DFT results

compound	symmetry	system	measured	theory	remark	result
VSi2 on CdTe(001)	-	-	-	r²SCAN	-	interfacial energy 1.62 J m-2
hexagonal Ge1 Ta2 Zn3	#194	-	-	r²SCAN	-	E_form -0.2 eV/atom
monoclinic Li1 Nd2 O6 Ru1	#14	-	-	r²SCAN	-	bulk modulus B 122 GPa
hexagonal Pt1 Si1 Y1	#187	-	-	r²SCAN	-	worst-axis ρ0λ 11.2 ×10⁻¹⁶ Ω m²
Nb3Mo3SnSi	R3	119Sn Mössbauer spectrum	-	r²SCAN	-	Sn Mössbauer isomer shift with respect to CaSnO₃ or SnO₂ 1.37 mm/s; Sn quadrupole splitting -0.01 mm/s; EFG Vzz (Sn) 0.136 ×10²¹ V/m²; asymmetry parameter η of the Sn EFG tensor 0.00
YZnGa	P63mc	-	-	HSE06	-	lowest optical-branch frequency at the BZ center (negative for an imaginary mode) 111.7 cm⁻¹
CsSb(PO4)2	P-3	at 600 K	-	r²SCAN	-	κ_lat (a axis) 1.6 W/m·K; phonon thermal conductivity along b 1.6 W/m·K; κph ∥ c 0.63 W/m·K
In0.125Al0.8125Ga0.0625As/AlAs0.8125Sb0.1875 on InP(001)	-	-	-	HSE06 + spin-orbit coupling	-	Ec(AlAs₀.₈₁₂₅Sb₀.₁₈₇₅) - Ec(In₀.₁₂₅Al₀.₈₁₂₅Ga₀.₀₆₂₅As) -0.072 eV; Ev(In₀.₁₂₅Al₀.₈₁₂₅Ga₀.₀₆₂₅As) - Ev(AlAs₀.₈₁₂₅Sb₀.₁₈₇₅) -0.113 eV; calculated Eg(In₀.₁₂₅Al₀.₈₁₂₅Ga₀.₀₆₂₅As) 1.677 eV; calculated Eg(AlAs₀.₈₁₂₅Sb₀.₁₈₇₅) 1.491 eV
zinc-blende CdS	#216	strained +1.5% in shear between [110] and [001]	unstrained CdS (F-43m): band gap 2.5 eV; unstrained CdS (P63mc): hole mass 0.8 m_e (300 K)	HSE06	-	calculated minimum vertical band gap 2.066 eV; mh* (harmonic average over directions) 0.369 m_e; strain energy 0.507 meV per atom; shear stress σs 0.416 GPa
monoclinic In1 O6 Sr2 U1	#14	-	-	r2SCAN+U shifted to the HSE06 gap	-	zero-frequency electronic refractive index 1.95; high-frequency dielectric constant ε∞ 3.82; refractive index at 589 nm 1.99; long-wavelength refractive-index anisotropy 0.014; birefringence at a wavelength of 589 nm 0.014; Abbe number Vd 39
tetragonal As1 Bi1 O1 Sr4	#107	fixed Sr₄PBiO cell	-	GGA-PBEsol	doubtful	mean electronic dielectric constant ε∞ 8.924; long-wavelength refractive index n∞ averaged over polarisation directions 2.987
tetragonal C4 Co1 Hg1 N4 Se4	#82	-	-	r²SCAN	-	electron effective mass for density of states calculations 6.5 m_e; effective DOS Nc (T = 300 K) 4.2e+20 cm⁻³; energy of the next same-spin conduction band above the lowest conduction band 0.02 eV; energy offset to the CBM of the other spin channel 0.55 eV; hole mass 4.6 m_e; density-of-states mass md* for holes 5.7 m_e
orthorhombic perovskite NaCoF₃(001) slab	-	thickness t = 10.7 Å	-	r2SCAN+rVV10	not the ground state	total magnetic moment per atom 0.6 Bohr magnetons per atom
cubic B1 Fe3 Pt1(100) slab	#221	-	-	r²SCAN	-	E_surf 1.2 J m-2
tetragonal Co2 F6 Fe1	#136	-	-	r2SCAN+U	-	maximum phonon frequency 528 cm⁻¹; frequency of the highest longitudinal optical (LO) mode at the Γ point 527 cm⁻¹; mean phonon frequency 266 cm⁻¹; Debye temperature from the mean phonon frequency 511 K; width of the largest phonon bandgap 0 cm⁻¹; vibrational zero-point energy 49.5 meV per atom
orthorhombic Ag2 Cr1 Te4(101) slab	#74	terminated by a half-occupied layer of Cr, with Ag beneath	-	r2SCAN+rVV10	-	magnetization integrated within the sphere around each topmost Cr atom 2.35 μ_B
rhombohedral Co5 Ni2 Pd1	#160	-	-	GGA-PBEsol	-	mean atomic volume 11 A^3/atom
orthorhombic Ag1 Ba1 In3	#63	-	-	r²SCAN	-	abs. cross section per particle volume (small sphere in water, 400–700 nm) 17 μm²/μm³; abs. cross section per particle volume (small sphere in water, 700–1350 nm) 6.3 μm²/μm³
Rb2AgCoCl6	Fm-3m	neutral Ag-on-Rb antisite, 40-atom cell	-	GGA-PBEsol	-	calculated largest gap near EF 0.269 eV; calculated energy of the lowest unoccupied state relative to the highest occupied state 0.269 eV
Li3PSe4	Pmn21	-	-	M06	-	calculated minimum vertical band gap 3.825 eV
monoclinic Cl7 Ga2 O1 Sb1	#11	-	-	r2SCAN+rVV10	-	E_hull 2 meV per atom; energy of cohesion 3.29 eV/atom; crystallographic density Dx 3.00 g/cc; spin-orbit-corrected formation energy per atom -1.387 eV/atom
orthorhombic Cd2 Mg1 S1 Se2	#36	-	-	r2SCAN+rVV10	-	F_vib(50 K) 29 meV per atom; F_vib(100 K) 24 meV per atom; F_vib(200 K) 1 meV per atom; F_vib(298 K) -32 meV per atom; F_vib(600 K) -178 meV per atom; F_vib(1000 K) -430 meV per atom
TaRh2Zn	I4/mmm	-	-	r²SCAN	-	n(Ta 5d) per atom summed over filled states 3.9; EF-referenced center of mass of the occupied Ta 5d partial DOS -3.77 eV; n(Rh 4d) per atom summed over filled states 8.4; EF-referenced center of mass of the occupied Rh 4d partial DOS -3.52 eV; n(Zn 3d) per atom summed over filled states 10; EF-referenced center of mass of the occupied Zn 3d partial DOS -7.69 eV
orthorhombic As₂O₅	-	p-type carriers	-	r2SCAN + spin-orbit coupling	The holes are so heavy that they may hop rather than move in bands, which the calculation assumes	thermoelectric power (TEP) at 300 K with doping of 1e+18 per cubic centimetre 749 uV/K; thermoelectric power (TEP) at 300 K with doping of 1e+19 per cubic centimetre 551 uV/K; thermoelectric power (TEP) at 300 K with doping of 1e+20 per cubic centimetre 353 uV/K; thermoelectric power (TEP) at 300 K with doping of 1e+21 per cubic centimetre 159 uV/K